1. SmRh(110) (Pm-3m)/GaAs(110) (F-43m) junction: r2SCAN+rVV10 shortest film–substrate distance 2.43 Å, interface dipole -1.01 eV
2. ramsayite (Na2Ti2Si2O9): DFT-r2SCAN ΔE_hull 0.0 meV/atom, cohesive energy Ec 6.10 eV per atom, mass per unit volume 3.45 g/cm³ [expt.: density 3.44 g/cm³ (lorenzenite, calculated from X-ray cell)]
3. CaIr2Zn4 (101) in I4/mmm, no. 139, film 12.3 angstroms in thickness: DFT-HSE06 density of states within about 0.2 eV of the Fermi energy 0.389 states/eV per atom
4. Na2LiCuO2 in P42/mnm, no. 136: DFT-r2SCAN hole eff. mass (ab plane) 5.8 m₀, c-axis hole effective mass 4.6 m₀
5. B1 zinc telluride: AM05 V/N 22.9 A^3/atom [expt.: ZnTe (F-43m): volume 28.22 Å³/atom (diffraction)]
6. Cs2U3HfO12 in R-3m, no. 166: DFT-r2SCAN Hf 5d orbital occupancy per atom 1.6, occupied Hf 5d band center relative to the valence band maximum -3.18 eV, O 2p orbital occupancy per atom 4.6, occupied O 2p band center relative to the valence band maximum -2.09 eV
7. TlHgRuCl6 in C2, no. 5: r2SCAN+rVV10 V/N 26.6 A^3/atom
8. Ca7Mg2N6 in C2/m, no. 12, T/K = 300: DFT-r2SCAN median mean free path of heat carriers 6.0 nm, median heat-carrier speed 3.9 km/s, median τph (heat carriers) 1.4 ps
9. CuMg2Nb2O8 in C2/c: DFT-r2SCAN electron effective mass m* 3.90 m₀
10. InGa2Sn in P4/mmm, no. 123: DFT-r2SCAN heat of formation 0.16 eV per atom
11. strontium hafnate in Pnma, no. 62, holes: r2SCAN + SOC Seebeck coefficient α for a doping density of 1e+18/cm³ at room temperature 757 uV/K, Seebeck coefficient α for a doping density of 1e+19/cm³ at room temperature 559 uV/K, Seebeck coefficient α for a doping density of 1e+20/cm³ at room temperature 369 uV/K, Seebeck coefficient α for a doping density of 1e+21/cm³ at room temperature 198 uV/K
12. Rh3Co13 in Cmm2, no. 35: DFT-PBEsol unit-cell edge length a 5.061 Å, unit cell dimension b 8.056 Å, unit-cell parameter c 8.675 Å, mass per unit volume 10.09 g/cm³, mean nearest-neighbour (NN) spacing 2.447 Å
13. (In0.625Lu0.375)2O3 in Ia-3, no. 206, disordered solid solution: DFT-r2SCAN average indium–oxygen nearest-neighbour (NN) separation 2.20 Å, average lutetium–oxygen nearest-neighbour (NN) separation 2.22 Å
14. K2HgZn3F12 in C2/m, no. 12: DFT-r2SCAN V/N 15.5 A^3/atom
15. nine-layer rhombohedral barium ruthenate: PBE0 net spin moment 0.13 μB per atom [expt.: BaRuO3 (3C cubic perovskite, Pm-3m): saturation moment per atom 0.16 μB]
16. Nd3B2N4 in Immm, no. 71: DFT-r2SCAN Nd 5d orbital occupancy per atom 1.6, occupied Nd 5d band center relative to the Fermi level -3.52 eV, B 2p orbital occupancy per atom 1.6, occupied B 2p band center relative to the Fermi level -4.70 eV, N 2p orbital occupancy per atom 4.0, occupied N 2p band center relative to the Fermi level -3.77 eV
17. HfV2Ga4 in I4/mmm: DFT-r2SCAN (remark: without LO-TO splitting) highest optical phonon frequency at Γ 308 1/cm
18. SrBi2IrO6 in P21/c: DFT-r2SCAN C46 1.5 GPa
19. YCoFeO5 in P21/c, no. 14: r2SCAN+U me* (11° from [001]) 6.8 m₀, me* (11° from a*) 32 m₀
20. ZnAl2SnO5 in C2/m, no. 12: r2SCAN+rVV10 mass per unit volume 5.19 g/cm³, energy above the convex hull of competing phases 62 meV/atom, cohesive energy Ec 5.54 eV per atom
21. Rh3IrIn4 in P4/mmm, no. 123: DFT-r2SCAN reflectivity (450 nm) 45 %, reflectivity (550 nm) 47 %, reflectivity (633 nm) 49 %, reflectivity (650 nm) 50 %
22. BaZn(CO3)F2 in P63/m: DFT-HSE06 net spin moment 0.00 μB per atom
23. Ca2AuZn (001) in Amm2, no. 38, terminated by Ca over Au: DFT-r2SCAN work function Φ 2.70 eV
24. SrVSi2O6 in C2/c, no. 15: r2SCAN+U ΔE_hull 0.0 meV/atom, mass per unit volume 4.07 g/cm³
25. GaAl2As3 in P3m1, no. 156, (10-10) in-plane biaxial strain of +1%: DFT-HSE06 calculated E_gap 1.89 eV
26. ZnAl2SiO6 in C2/c, no. 15, T/K = 300: DFT-r2SCAN frequency at 50% cumulative lattice thermal conductivity for 100 nm grains 82 1/cm, frequency at 90% cumulative lattice thermal conductivity for 100 nm grains 362 1/cm
27. Li3GaSiO5 in Pna21: DFT-r2SCAN (remark: signs depend on the cell's orientation) second-order non-linear optical coefficient d33 -0.60 pm/V, second-order non-linear optical coefficient d32 0.15 pm/V, second-order non-linear optical coefficient d31 -0.14 pm/V
28. RuP3 (100) in P-1, no. 2, terminated by P over 2 P, from the bulk band edges: DFT-HSE06 conduction band minimum below the vacuum level 3.72 eV
29. SrMoF6 in P-1, no. 2: r2SCAN+U shifted to the HSE06 gap refractive index at 44° from [001] at a wavelength of 589 nm 1.61, real part of the refractive index at 589 nm with the electric field 39° off the b axis 1.66, refractive index at 589 nm for light polarized at 47° to a 1.70
30. Li3CuNi2O6 in C2/m: r2SCAN+U shifted to the HSE06 gap long-wavelength refractive index 2.47, ion-clamped dielectric constant 6.10, optical constant n at 589 nm 2.83, double refraction at long wavelengths 0.359, birefringence value (Δn) at λ = 589 nm 0.411, threshold energy for direct absorption of 1 per micrometer 2.35 eV
31. MgZr2O5 in Cmcm, no. 63: DFT-r2SCAN Mg-projected mean phonon frequency 296 1/cm, Zr-projected mean phonon frequency 238 1/cm, O-projected mean phonon frequency 431 1/cm
32. Heusler ScPd2Al, gallium replacing aluminum, on 1 of 8 sublattice sites: DFT-r2SCAN density of states within about 0.4 eV of the Fermi energy 0.479 states/eV per atom